Simulation summary

BaBi₂Tc₂ (I4/mmm) | r²SCAN+rVV10 | ΔHf: 0.01 eV per atom
CCs₃NiO₅ (P1̄) | r²SCAN+U | ρ: 4.23 g/cc | energy relative to competing phases: 18 meV/atom
AgAu₂In (Pmmn) | r2SCAN meta-GGA | mean atomic volume: 18.4 Å³/atom
FeGaMn₂O₆ (R3) | r²SCAN+U | ΔHf: -1.92 eV per atom
Ti3Re2Ni (P-3m1) | r2SCAN meta-GGA (remark: the magnetic order is undecided) | maximum local moment m_max: 0.24 Bohr magnetons | saturation magnetization: 0.03 T | Fermi-level spin polarization magnitude: 45 % | energy of the lowest non-ferromagnetic order relative to the ferromagnetic state: 0.5 meV per magnetic atom
CsO3Br (R3m) | SevenNet-0 (machine-learned potential) | ΔHf: -0.73 eV per atom [observed: formation enthalpy = -376 kJ/mol (298.15 K, National Bureau of Standards evaluation of thermochemical measurements)]
HfN₂W (P6̄m2) | DFT (PBEsol) | minimum optical phonon frequency ω_min at the Γ point (imaginary modes negative): 130.5 1/cm
PbZr₃ (I4/mmm) | r2SCAN meta-GGA | theoretical bandgap energy: 0.00 eV [observed: PbZr3 (A15, Pm-3n): band gap = 0 eV (a metal, no gap)]